compound  space group  case  functional  remark  electronic specific-heat coefficient γ [mJ/(mol K²)]  expt.
Ir3Co4  R3m  +1% uniaxial strain along [1-100]  PBEsol+DMFT  -  73.64  -
(100)-oriented monoclinic Pt$_{4}$NiCu$_{5}$ surface  No. 12  film thickness 13.0 Å  PBEsol+DMFT  -  34.23  -
orthorhombic HfMn$_{2}$Co$_{2}$Zn  No. 44  1/1 superlattice  PBEsol+DMFT  not the ground state  63.30  -
tetragonal VB  No. 141  P = 10 GPa  PBEsol+DMFT  -  1.642  -
CaNi2Ga  R-3m  -  PBEsol+DMFT  -  7.668  -
Co2SnSi2  P-3m1  -  PBEsol+DMFT  -  5.755  -
Co2AlSn  P4/mmm  P4/mmm order with 67% unlike pairs  PBEsol+DMFT  -  23.592  -
tetragonal Mn$_{2}$PbAl  No. 123  in the unit cell of Mn$_{2}$GaAl  PBEsol+DMFT  -  36.412  -
MnFe  P-3m1  (10-10) surface, 4.2 Å film  PBEsol+DMFT  -  29.88  -
(001)-oriented tetragonal VW$_{2}$ surface  No. 139  film thickness 9.2 Å  PBEsol+DMFT  -  12.270  -
cubic LuNi$_{4}$Cd  No. 216  -  PBEsol+DMFT  -  15.306  -
tetragonal Pd$_{4}$Ni  No. 139  -  PBEsol+DMFT  -  43.435  -
tetragonal MoRh$_{4}$  No. 139  -  PBEsol+DMFT  -  16.890  -
tetragonal Y$_{4}$HfTiIr$_{2}$Si$_{4}$  No. 121  -  PBEsol+DMFT  -  40.18  -
CaNi2As2  P4/nmm  -4.5% biaxial strain in the (001) plane  PBEsol+DMFT  -  9.175  CaNi2As2 (I4/mmm): Sommerfeld coefficient = 9.3 mJ/(mol K²) (from 2 to 10 K, from the heat capacity, on a single crystal)
Ru2Ir2Co  R3m  -  PBEsol+DMFT  -  22.860  -
Ni2CuAl  P4/mmm  -  PBEsol+DMFT  -  2.360  -
tetragonal Co$_{4}$Ni$_{3}$  No. 139  -  PBEsol+DMFT  -  135.87  -
tetragonal TiPtGe  No. 129  biaxial ε$_{∥}$ = +0.75%, (001) plane  PBEsol+DMFT  -  1.770  -
triclinic Ca$_{2}$CrP$_{3}$  No. 2  biaxial ε$_{∥}$ = -3%, (001) plane  PBEsol+DMFT  -  8.592  -
monoclinic Zr$_{3}$Ti$_{2}$VNi$_{2}$  No. 5  -  PBEsol+DMFT  -  35.808  -
tetragonal Ta$_{6}$Mo  No. 139  -  PBEsol+DMFT  -  21.350  -
cubic LaCoZn$_{3}$  No. 221  P = 5 GPa  PBEsol+DMFT  -  15.075  -
hexagonal close-packed Ti  -  biaxial ε$_{∥}$ = -0.5%, (11$\bar{2}$0) plane  PBEsol+DMFT  -  2.693  unstrained Ti (P63/mmc): Sommerfeld coefficient = 3.4 mJ/(mol K²) (low-temperature calorimetry)